DFT results

## La1 Mg4 Ni2 (#136)
r²SCAN results
resistivity × MFP, worst axis: 24.0 ×10⁻¹⁶ Ω m²

## Pb6B10O21 (P-1), interstitial O, in the growth that favours it most
r2SCAN with HSE06 band edges results
remark: further charges may be stable
formation energy E_f of the defect with charge +2 for a Fermi level at the top of the valence band: 1.43 eV
formation energy E_f of the defect with charge +1 for a Fermi level at the top of the valence band: 2.00 eV
formation energy E_f of the defect with charge 0 for a Fermi level at the top of the valence band: 2.48 eV
formation energy E_f of the defect with charge -1 for a Fermi level at the top of the valence band: 3.83 eV
formation energy E_f of the defect with charge -2 for a Fermi level at the top of the valence band: 5.67 eV

## HfFe3PtNi (Pmm2), at 2.5 GPa
r²SCAN results
total magnetic moment per atom: 1.40 μB per atom

## Ag2 Al2 Ga1 (#166)
r²SCAN results
G-modulus: 41.0 GPa
Young's modulus of elasticity: 107 GPa
negative ratio of transverse to axial strain: 0.31
theoretical density: 6.78 g/cm^3
bulk modulus (K): 91.5 GPa
universal anisotropy index (5G_V/GR + KV/KR − 6): 0.20

## Al1 Cd4 O7 Sc1 (#194), lattice parameters set to Zn4ScAlO7 values
HSE results
calculated energy band gap: 2.26 eV

## Ge1 O3 Pb1 (#148)
r²SCAN results
bulk modulus K: 34 GPa
experimental value: Ge1 O3 Pb1 (Pm-3m): bulk modulus 196 GPa (powder, Birch-Murnaghan fit to diamond-anvil-cell P-V data)

## Ga2 Ge1 La2 (#63)
r²SCAN results
elastic stiffness C11: 113 GPa
elastic stiffness C12: 32.6 GPa
elastic stiffness C13: 53.2 GPa
elastic stiffness C22: 149 GPa
elastic stiffness C23: 39.2 GPa
elastic stiffness C33: 112 GPa

## Cs4 F3 I1 (#221)
PET-OMAD-S (machine-learned potential) results
remark: doubtful: the cell and its end members may not have kept one structure
enthalpy of mixing ΔH_mix from the Fm-3m end members CsF and CsI: 246.2 meV per atom

## C1 Cr4 Ge2 N1 (#164)
r²SCAN results
total magnetic moment per atom: 0.05 μB per atom

## Cl6 Cu2 Rh1 (#2)
HSE results
magnitude of the largest Cu magnetic moment within atomic spheres: 0.35 μB

## B2 TiRu (Pm-3m)
r2SCAN+SOC results
density of states within about 0.2 eV of the Fermi energy: 0.233 states/eV per atom

## Bi1 Sb1 Se1 Te2, free-standing 2D crystal
HSEsol results
E_vac − E_CBM: 4.54 eV

## ordered Ba0.5Ca0.5Al2Se2Te2 (#21)
GGA-PBEsol results
reciprocal of the direction-averaged inverse hole effective mass: 0.604 mₑ

## α-BeCl2 (Ibam), holes
HSE06+SOC results
maximum power factor divided by relaxation time at room temperature: 13 ×10¹⁰ W/(m K² s)
maximum power factor divided by relaxation time at 600 K: 25 ×10¹⁰ W/(m K² s)
maximum power factor divided by relaxation time at 900 K: 31 ×10¹⁰ W/(m K² s)

## Na2CeTiSe4 (P2/m)
r²SCAN results
energy above the convex hull: 58 meV per atom
energy of cohesion: 4.24 eV atom⁻¹
theoretical density: 4.58 g/cm^3

## As1 Fe2 Ni1 (100) surface (#139), thickness t = 5.2 Å
GGA-PBEsol results
surface formation energy: 1.92 J/m2

## ordered Cd0.5Hg0.25Zn0.25Te (#38)
PET-OMAD-S (machine-learned potential) results
arithmetic mean of the Voigt and Reuss shear moduli: 15.09 GPa
Young's modulus (Voigt–Reuss–Hill average): 40.46 GPa
ν_VRH: 0.341
aggregate compressional wave velocity VP: 3.134 km/s
transverse wave speed cT in a polycrystalline solid: 1.541 km/s
θD from elastic constants: 161.1 K

## CaTe(100) deposited on CdSnAs2(110)
r2SCAN+rVV10 with HSE06 band edges results
valence-band edge of CaTe above that of CdSnAs2: -0.456 eV
conduction-band edge of CaTe above that of CdSnAs2: 1.38 eV

## Ni2 Pt2 W1 (100) surface (#12), thickness t = 9.0 Å
BEEF-vdW results
remark: doubtful: it includes the strain energy of another functional's geometry
surface formation energy: 2.79 J/m2

## Ge1 Hf1 O4 (#115)
DFT-LDA results
remark: doubtful
reciprocal of the direction-averaged inverse hole effective mass: 1.643 mₑ

## Mg1 Pt1 Zn1 (#38)
r²SCAN results
atomic volume: 15.2 Å^3/atom

## Fe6Pt5Ni (Immm)
SevenNet-0 (machine-learned potential) results
lowest Γ-point phonon frequency excluding acoustic modes (imaginary reported as negative): 14.78 cm-1

## Cd2 Cu1 In1 Se4 (#8), +2% biaxial strain parallel to (010)
BEEF-vdW results
calculated energy band gap: 0.00 eV
experimental value: unstrained Cd2 Cu1 In1 Se4 (alloy, F-43m): band gap 1.05 eV

## Ga2 O1 Ti6 (#225)
r²SCAN results
bulk modulus K: 146 GPa

## Ag(111) on SrMoO4(112) (scheelite structure)
r2SCAN+rVV10 results
film–substrate separation: 1.82 Å

## Cl2 Ni1 O8 (#148), at T = 300 K
r2SCAN+rVV10 results
CV/V: 2.16 MJ/(m³ K)

## Ag1 Al1 Y1 (#62)
r²SCAN results
D(EF): 0.51 per eV per atom

## Bi1 Rh1 Te1 (#31)
HSE results
calculated energy band gap: 0.00 eV

## a-Ta0.71Ti0.17Ge0.12O2.355
r2SCAN+rVV10 results
remark: a learned potential made the glass; this method failed its lab check; its conductivities tend to be low
thermal conductivity (Allen-Feldman, 600 K): 0.787 W/(m K)

## Hf3NiPt2GaAl2 (Amm2)
r²SCAN results
reflectance at 450 nm: 51 %
reflectance at 550 nm: 53 %
reflectance at 633 nm: 56 %
reflectance at 650 nm: 55 %

## BP (R-3m)
r²SCAN results
atomic volume: 11.7 Å^3/atom
experimental value: BP (F-43m): volume 11.77 Å³/atom (diffraction)

## Al5 Ni2 Pt1 (#139)
optPBE-vdW results
density of states within about 0.2 eV of the Fermi energy: 0.275 states/eV per atom